Computed values

compound; symmetry; functional; result
cation-ordered wurtzite Zn3WN4; -; a hybrid's calculation of manganese's light (HSE06 ΔSCF on r2SCAN+U's structure, scaled to measurement); energy of Mn²⁺'s emission 2.07 eV
Ba1 Ca3 Sr8; P-31m; DFT-r2SCAN; formation energy 0.0 eV per atom
Na2 O6 Pa1 Pt1; R-3; DFT-r2SCAN; net magnetic moment 0.0 μB per atom
SrNiO3 (strontium nickelate); Pm-3m; r2SCAN+U; "field gradient Vzz (Sr) 0.00 ×10²¹ V/m²; field gradient Vzz (Ni) 0.00 ×10²¹ V/m²; field gradient Vzz (O) 14.7 ×10²¹ V/m²; field gradient's asymmetry (O) 0.00; quadrupole coupling size (O) 9.12 MHz; highest NQR line (O) 2.74 MHz"